DFT results

DFT-r2SCAN gives a neutral vacant O site in BaSr3Sn4O12 (space group Pm, #6) (O-rich) a formation energy of 4.53 eV.

DFT-PBEsol predicts that Al5P2AsN2 (space group I-4m2, #119) (at 6 GPa) (remark: doubtful: two programs disagree under PBEsol) has a birefringence (extraordinary less ordinary index) of 0.066.

PBEsol+DMFT at 600 K with a fixed double counting gives ZrMnFe (space group Amm2) a magnetic ions' share of the states at the poorer edge of the gap by DMFT, taken as 0 if there is no gap or a wide band sets it of 0.00 % and a mean lasting moment of the Mn atoms by DMFT of 1.73 μB.

r²SCAN + spin-orbit coupling predicts that negative charge carriers (e⁻) in SrY2GeN4 (space group Cmcm, #63) has a highest power factor over relaxation time (300 K) of 4.5 ×10¹⁰ W/(m K² s), a highest power factor over relaxation time (600 K) of 14 ×10¹⁰ W/(m K² s) and a highest power factor over relaxation time (900 K) of 27 ×10¹⁰ W/(m K² s).

DFT-r2SCAN predicts that V4Pt2CN (space group P-3m1, #164) has a volume of 11.6 Å³/atom.

PET-OMAD-S+D3(BJ) (machine-learned potential) gives BeZn3S3Se (space group Cm) a lowest optical phonon at the zone centre (negative if imaginary) of 59.97 cm⁻¹.

DFT-r2SCAN predicts that AuPd2Sn2 (space group Pmma) has a density of 11.25 g/cm³, a mean distance to the nearest neighbour of 2.761 Å, a lattice constant a of 5.702 Å, a lattice constant b of 4.344 Å, a lattice constant c of 7.714 Å and a mean distance from the Pd site to its first shell of neighbours of 2.833 Å.

r²SCAN+rVV10 with HSE06 band edges gives a N dopant on a S site in cinnabar (HgS) a transition level above valence band (+2/+1) of 0.56 eV, a transition level below conduction band (+2/+1) of 1.66 eV, a transition level above valence band (+1/0) of 0.96 eV, a transition level below conduction band (+1/0) of 1.25 eV, a transition level above valence band (0/-1) of 0.98 eV and a transition level below conduction band (0/-1) of 1.23 eV.

DFT-r2SCAN gives Mg2Rh3Si (space group Cmmm, #65) a states at the Fermi level per eV per atom of its element (Rh 4d) of 0.27 and a states at the Fermi level per eV per atom of its element (Si 3p) of 0.13.

DFT-r2SCAN predicts that ThSc3Ru4 (space group R-3m, #166) has a unscreened plasma energy of free electrons of 3.84 eV, a least unscreened plasma energy over polarisations of 3.76 eV, a lowest plasmon of 12.09 eV, a sunlight absorbed by an opaque piece of 43 %, a daylight through a 10 nm film of 26 % and a width of hyperbolic range of 0.00 eV.

r²SCAN+rVV10 predicts that Cs13Nb2In6As10 (space group P-1, #2) has a volume of 37.1 Å³/atom. In the lab, Cs13Nb2In6As10 (P-1) shows a volume of 36.84 Å³/atom (293 K, diffraction).

DFT-r2SCAN predicts that MnPt2 (space group I4_1/amd, #141) has an elastic constant (C11) of 292 GPa, an elastic constant (C12) of 168 GPa, an elastic constant (C13) of 162 GPa, an elastic constant (C33) of 284 GPa, an elastic constant (C44) of 111 GPa and an elastic constant (C66) of 117 GPa.

r²SCAN+rVV10 predicts that a-Hf-Al-Zr-O (cation ratio Hf:Al:Zr = 57:36:7) (remark: a learned potential made the glass) has a harmonic heat capacity (500 K) of 0.418 J/(g K) and a harmonic heat capacity (600 K) of 0.435 J/(g K).

DFT-r2SCAN gives La2IrCu3Ga4 (space group P-4m2, #115) a permittivity at 633 nm (ε1) of -7.4 and a permittivity at 633 nm (ε2) of 16.

DFT-r2SCAN predicts that the (105) surface of BeZn2Si3As6 (space group I-42d) (remark: may be polar) has a surface energy of 0.90 J/m2.

r²SCAN+rVV10 gives a-(Zr0.95Ti0.05)O2 (remark: a learned potential made the glass) a density of 5.60 g/cm³.

DFT-r2SCAN gives TiPd2 (space group I4/mmm) (+3% uniaxial strain along [100], other dimensions held) a mean distance to the nearest neighbour of 2.701 Å, a shortest distance from Pd to its first shell of neighbours of 2.701 Å and a longest distance from Pd to its first shell of neighbours of 3.344 Å.

DFT-r2SCAN gives Sr2GaSi2 (space group C2/m) a mean interband ε2 from 800 to 2500 nm of 19.

DFT-r2SCAN gives Sr2LaNbO6 (space group P2_1/c, #14) a nearest neighbours (Nb–O) of 2.00 Å, a nearest neighbours (La–O) of 2.38 Å and a nearest neighbours (Sr–O) of 2.50 Å.

DFT-r2SCAN gives TiNi5Al4 (space group P4/mmm, #123) an elastic constant (C11) of 203 GPa, an elastic constant (C12) of 157 GPa, an elastic constant (C13) of 159 GPa, an elastic constant (C33) of 217 GPa, an elastic constant (C44) of 118 GPa and an elastic constant (C66) of 119 GPa.

DFT-r2SCAN predicts that K2F3 (space group Imma) has a volume of 19.3 Å³/atom.

r²SCAN+U+rVV10 predicts that TlCoSbCl6 (space group P312) has a band centre from the valence band top (filled shells, Sb 5s) of -7.22 eV, an electrons per atom (filled shells, Sb 5p) of 1.9, an electrons per atom (filled shells, Cl 3p) of 5.5 and a band centre from the valence band top (filled shells, Cl 3p) of -2.67 eV.

DFT-HSE06 gives ordered Sc0.5In0.5N (space group P3m1, #156) (at 12 GPa) a calculated band gap of 1.51 eV.

r²SCAN+rVV10 predicts that Pmmn Cu3Sn(001) on Pnma Sr2Sn(001) has a shortest distance across of 2.91 Å and an interface dipole of 1.99 eV.

DFT-r2SCAN gives Ca2Ti3O8 (space group C2/m) a bulk modulus of 141 GPa.

DFT-HSE06 gives CsRb3In2Br6 (space group C2/m, #12) a calculated band gap of 3.82 eV.

r²SCAN+U gives Li6NpO6 (space group R-3m, #166) an electrons per atom (filled shells, Np 6d) of 1.8, a band centre from the valence band top (filled shells, Np 6d) of -3.02 eV, an electrons per atom (filled shells, Np 5f) of 3.5, a band centre from the valence band top (filled shells, Np 5f) of -1.18 eV, an electrons per atom (filled shells, O 2p) of 5.0 and a band centre from the valence band top (filled shells, O 2p) of -1.79 eV.

r²SCAN+rVV10 predicts that Ca7SeCl12 (space group R-3) has an energy above hull of 42 meV/atom, a cohesive energy of 4.42 eV/atom and a density of 2.25 g/cm³.

DFT-r2SCAN predicts that La2MgRh4P3 (space group P-4m2) has an absorption of a small sphere in water (400 to 700 nm) of 13 μm²/μm³ and an absorption of a small sphere in water (700 to 1350 nm) of 6.5 μm²/μm³.

DFT-PBEsol predicts that VRu2Ga (space group P4/mmm) has a density of states within about 0.4 eV of the Fermi level of 0.513 states/eV per atom and an energy relative to the Fm-3m order of 37.65 meV/atom.

r²SCAN with HSE06 band edges gives interstitial H in YMo2SbO9 (space group C2/c, #15) an emission width at 300 K (hole capture at charge 0) of 0.65 eV.

DFT-r2SCAN predicts that BaIr2Al2 (space group P4/nmm, #129) has an interband ε2 (0.5 eV) of 30, an interband ε2 (0.75 eV) of 28, an interband ε2 (1 eV) of 27, an interband ε2 (1.25 eV) of 22, an interband ε2 (1.5 eV) of 25 and an interband ε2 (2 eV) of 21.